Crystal, Space group, System, Theory, Basal-plane ρe-ph at room temperature [μΩ·cm], e-ph resistivity at room temperature (I ∥ c) [μΩ·cm], Electron-phonon interaction constant lambda, Electron mean free path (EMFP) at room temperature [nm], measured
MgCu2, P6/mmm, -, PBEsol, 4.926, 7.695, 0.378, 13.93, "MgCu2 (Fd-3m): resistivity 5.24 μΩ cm (298 K, printed as conductivity), resistivity 5.15 μΩ cm"
Ti2InC, P63/mmc, -, PBEsol, 8.609, 40.06, 0.128, 18.63, resistivity 20 μΩ cm (300 K)
ZrNbC2, P4/nmm, 2 + 2 superlattice, PBEsol, 38.36, 24.88, 0.766, 3.787, "Zr0.5Nb0.5C (alloy, Fm-3m): resistivity 68 μΩ cm (before irradiation)"
hcp Zn, -, -, PBEsol, 5.723, 4.783, 0.356, 18.86, "resistivity 5.9 μΩ cm (hexagonal, single crystal, in the basal plane, 298 K), resistivity 6 μΩ cm (along c, heading says room temperature, text says near 0 C), electron–phonon coupling constant 0.38 (by McMillan's formula, from Tc and Debye temperature, mu* = 0.1)"
Nb2AlC MAX phase, P63/mmc, -, PBEsol, 11.98, 55.37, 0.346, 8.888, "resistivity 29 μΩ cm (300 K), resistivity 39 μΩ cm (211 MAX phase, 300 K)"
Li₃Ga₂, R3̄m, -, PBEsol, 10.49, 14.66, 0.345, 13.36, -
body-centered cubic Li, -, -0.75% (111) biaxial strain, PBEsol, 11.08, 11.47, 0.469, 11.39, "unstrained Li (Im-3m): resistivity 8.55 μΩ cm (273 K, conductivity); unstrained Li (bcc, Im-3m): resistivity 9.3 μΩ cm (295 K); unstrained Li (phase not stated): electron–phonon coupling constant 0.4 (recommended thermodynamic lambda)"
B2 YZn, Pm3̄m, +1.5% [001] uniaxial strain, r²SCAN, 43.22, 36.51, 0.566, 3.073, "unstrained YZn (β' (ordered beta-brass type), Pm-3m): resistivity 30 μΩ cm (single crystal, 298 K, approximate value)"
AlB2-type ZrB2, P6/mmm, -, r²SCAN, 4.867, 5.939, 0.127, 47.20, "resistivity 9.2 μΩ cm (298 K), resistivity 9.2 μΩ cm (AlB2 type, 293 K)"
ZrCu, P4/nmm, -, r²SCAN, 17.33, 24.31, 0.409, 6.118, ZrCu (amorphous): resistivity 178 μΩ cm (metallic glass)
Pt₂In₃, P3̄m1, -, r²SCAN, 7.804, 14.51, 0.223, 20.68, -
SrAl₄, I4/mmm, -, r²SCAN, 17.68, 63.34, 0.363, 10.60, -
hcp Re, P63/mmc, -, PBEsol, 14.05, 9.928, 0.676, 5.585, "resistivity 17.5 μΩ cm (single crystal, in the basal plane, 275 K), resistivity 17.63 μΩ cm (hcp, single crystal, along c, 300 K), electron–phonon coupling constant 0.46 (by McMillan's formula, McMillan formula from Tc and Debye temperature)"
Cu, Fm-3m, -1.6% biaxial strain in the (001) plane, PBEsol, 1.636, 1.627, 0.117, 41.01, "unstrained Cu (Fm-3m): electron–phonon coupling constant 0.08 (femtosecond pump-probe reflectivity); unstrained Cu (fcc, Fm-3m): resistivity 1.7 μΩ cm (298 K), resistivity 1.68 μΩ cm (273 K)"
φ-AgIn₂, -, -0.5% (001) biaxial strain, PBEsol, 9.380, 10.67, 0.599, 10.13, -
Nb₂C, P3̄m1, under an applied pressure of 3 GPa, r²SCAN, 23.66, 20.00, 0.202, 13.22, "Nb2C (hcp, P63/mmc) at ambient pressure: resistivity 65 μΩ cm (298 K)"